Within r²SCAN, the CsLaP4O12(100) surface (P21) (O-terminated, with half a layer of O and PO beneath) is found to have an energy of occupied surface states above the valence band maximum of 0.90 eV, a surface LUMO depth below the bulk conduction band minimum of 0.63 eV and an isotropic surface stress f (tensile positive) of 0.6 N/m.
chalcopyrite ZnSiAs2 was studied in r²SCAN, where its electronic dielectric constant equals 11.0, its ionic dielectric constant equals 1.63, its refraction index equals 3.32, its Δn equals 0.034, its sub-bandgap reflectance equals 0.288 and its αe equals 15.8 Å³ per formula unit. As measured, ZnSiAs2 (I-42d) has an electronic permittivity of 10.308 (in the basal plane) and a refractive index of 3.1 (experimental value quoted from a compilation).
Within r²SCAN, Y4RhIn3 (P4/mmm) is found to have a calculated band-gap energy of 0.00 eV.
K2Al2H2O3 (C2/m) was studied in r2SCAN shifted to the HSE06 gap, where its refractive index at 589 nm normal to the bc plane equals 1.57, its refractive index nb at 589 nm equals 1.58 and its nc(589 nm) equals 1.60.